First-principles data

compound, space group, method, spin moment of Fe [μB], experiment
calcite-type FeBO3, R-3c, RPBE, 3.79, "ordered moment 4.7 μB (for Fe, at 77 K)"